DFT results

[r2SCAN] cubic VMn2Fe (F-43m): optical reflectivity R at 450 nm = 50 %, optical reflectivity R at 550 nm = 49 %, optical reflectivity R at 633 nm = 50 %, optical reflectivity R at 650 nm = 49 %
[PET-OMAD-S (machine-learned potential)] hP12-WB2 (P63/mmc): incompressibility = 308 GPa [observed: bulk modulus = 349 GPa (powder, ultrasonic)]
[r2SCAN+rVV10] cubic PdCu3(100)/monoclinic YNbO4(010): shortest nearest-neighbour distance across the interface = 2.02 angstrom, interface dipole Δ = 0.72 eV
[DD-RSH-CAM] HfO2 (Pca21), K on Hf's site (remark: further charges may be stable): (+3/0) thermodynamic transition level above the valence band edge = 1.24 eV, (+3/0) thermodynamic transition level below the conduction band edge = 5.95 eV, (0/-1) thermodynamic transition level above the valence band edge = 1.86 eV, (0/-1) thermodynamic transition level below the conduction band edge = 5.33 eV, (-1/-3) thermodynamic transition level above the valence band edge = 2.45 eV, (-1/-3) thermodynamic transition level below the conduction band edge = 4.74 eV
[GW (G₀W₀@r2SCAN)] TeSe2O6 (P21/c): computed bandgap = 3.32 eV
[r2SCAN] tetragonal Nb4ZnGe (P4/mcc): magnitude of C_Q(Zn) = 7.52 MHz, highest pure quadrupole resonance frequency of zinc = 2.26 MHz, zz component of the Ge electric-field-gradient tensor in its principal axis system = 12.8 ×10²¹ V/m², asymmetry parameter of the electric field gradient at Ge = 0.00, magnitude of C_Q(Ge) = 60.7 MHz, highest pure quadrupole resonance frequency of germanium = 10.1 MHz
[r2SCAN+rVV10] monoclinic Ba2InSbO (P2_1/m), at 300 K: v_median of heat carriers along the axis of smallest κ = 1.2 km/s, median lifetime of heat-carrying phonons along the direction of lowest thermal conductivity = 14 ps
[HSE06 + spin-orbit coupling] defect chalcopyrite mercury thiogallate (I-4), n-type conduction: maximum S²σ/τ at 300 K = 1.9 ×10¹⁰ W/(m K² s), maximum S²σ/τ at 600 K = 5.3 ×10¹⁰ W/(m K² s), maximum S²σ/τ at 900 K = 10 ×10¹⁰ W/(m K² s)
[r2SCAN] Mg4Ag5Au (C2/m): plasma energy = 7.51 eV, root mean square (RMS) electron velocity on the Fermi surface = 11.7 ×10⁵ m/s, interconnect figure of merit ρλ = 10.7 ×10⁻¹⁶ Ω m², minimum unscreened plasma frequency = 7.25 eV, maximum plasma frequency = 7.85 eV, resistivity–mean free path product along the best axis = 9.99 ×10⁻¹⁶ Ω m²
[r2SCAN] hexagonal Ca2Mg6Sn3 (P-62m): shear modulus G = 20.7 GPa, elastic modulus (E) = 52.7 GPa, ν = 0.27, density ρ = 3.26 g/cm³, K = 38.7 GPa, elastic anisotropy (universal index) = 0.50
[r2SCAN] orthorhombic VW6Mo (Cmmm): 44 component of the elastic stiffness tensor in Voigt notation = 167 GPa, 55 component of the elastic stiffness tensor in Voigt notation = 130 GPa, 66 component of the elastic stiffness tensor in Voigt notation = 130 GPa
[r2SCAN] monoclinic RbBa2P5O15 (Pc): electron DOS effective mass = 0.53 mₑ, electron effective density of states (Nc) at 300 K = 9.7e+18 cm^-3, spacing of the two lowest CBs = 0.88 eV, hole effective mass = 46 mₑ, hole DOS mass m_dh = 14 mₑ, VB effective density of states at 300 K = 1.4e+21 cm^-3
[r2SCAN] orthorhombic ScRu2B3 (Cmcm): real dielectric function ε_1(633 nm) = 20, optical dielectric constant (imaginary part, 633 nm) = 22
[r2SCAN] tetragonal La2Pt2CuAuZn4 (P-4m2), 1 + 1 superlattice: enthalpy of formation = -0.68 eV atom⁻¹
[r2SCAN+rVV10] monoclinic C11H15CrN2O10 (C2/c): E(VB) − E(VB−1) in the spin channel of the valence-band maximum = 0.10 eV
[r2SCAN+rVV10] Ru2OBr2Cl4 (Cm), (101) surface: surface energy per unit area = 0.18 J m⁻²
[r2SCAN+rVV10] monoclinic Li2Pb3USe6 (C2/m): effective mass of electrons at an angle of 4° to the normal of the (100) plane = 8.6 mₑ, effective mass of electrons along the crystallographic b axis = 8.9 mₑ, electron mass 4° off the c-axis = 18 mₑ
[r2SCAN] trigonal Hf10AuSn7 (P-31m): ρλ along the worst axis = 40.5 ×10⁻¹⁶ Ω m²
[r2SCAN and r2SCAN+rVV10] CuGaTeSe (Cc): clamped-ion dielectric permittivity ε(∞) = 10.6, vibrational part of the static dielectric constant = 2.14, optical refractive index = 3.26, birefringence magnitude = 0.083, sub-bandgap reflectance = 0.282, optical polarizability = 17.6 Å³ per formula unit
[HSE06 + spin-orbit coupling] orthorhombic RuGa2 (Fddd), hole-type charge carriers: Seebeck coefficient at 300 K and a carrier concentration of 1e+18 cm⁻³ = 289 μV/K, Seebeck coefficient at 300 K and a carrier concentration of 1e+19 cm⁻³ = 117 μV/K, Seebeck coefficient at 300 K and a carrier concentration of 1e+20 cm⁻³ = 52 μV/K
[r2SCAN] rhombohedral AgBiSe2 (R-3m), (10-14) surface, ending in AgBiSe2 over AgBiSe2: isotropic part of the surface stress tensor (positive for tension) = 0.5 N/m
[PBEsol] orthorhombic Y2Pd(001) (Pnma): E_vac − E_F = 2.86 eV
[r2SCAN+U] trigonal NaScVCl6 (P-31c): VB effective density of states at 300 K = 2e+21 cm^-3, E(VB) − E(VB−1) in the spin channel of the valence-band maximum = 0.00 eV, energy distance to the opposite-spin VBM = 2.24 eV
[r2SCAN] NaPtO3 (R-3): Pt 5d orbital occupancy per atom = 7.3, DOS-weighted average of E − E_F over occupied Pt 5d states = -4.63 eV, O 2p orbital occupancy per atom = 4.9, DOS-weighted average of E − E_F over occupied O 2p states = -3.50 eV
[r2SCAN] trigonal TaMoFe4 (P-3m1): d ln μ/d ln V of the magnetic moment μ = 1.12, K = 197 GPa
[r2SCAN+rVV10 with HSE06 band edges] tetragonal ZnSiAs2(110)/trigonal CaI2(0001) heterostructure: ΔE_v (ZnSiAs2 relative to CaI2) = 1.67 eV, ΔE_c (ZnSiAs2 relative to CaI2) = -0.91 eV
[r2SCAN+rVV10] orthorhombic Y2GaBi (Cmcm): N(E_F) with SOC = 0.36 per eV per atom
[r2SCAN+rVV10] monoclinic TlBa5I5 (C2/m): plasma energy = 0.66 eV, root mean square (RMS) electron velocity on the Fermi surface = 2.04 ×10⁵ m/s, interconnect figure of merit ρλ = 253 ×10⁻¹⁶ Ω m², minimum unscreened plasma frequency = 0.61 eV, maximum plasma frequency = 0.70 eV, resistivity–mean free path product along the best axis = 222 ×10⁻¹⁶ Ω m²
[HSE06] orthorhombic Ra2ThO4 (Pbam): V/N = 20.4 Å3/atom
[r2SCAN+U] monoclinic BaCo2(PO4)2·H2O (C2): E(VB) − E(VB−1) in the spin channel of the valence-band maximum = 0.01 eV
[r2SCAN] monoclinic Ag5TeO4 (C2/m): computed E_g^SOC = 0.00 eV
[r2SCAN+rVV10] Rb2NaLuBr6 (Fm-3m): distance to the convex hull = 20 meV per atom, E_coh = 3.64 eV atom⁻¹, density ρ = 4.19 g/cm³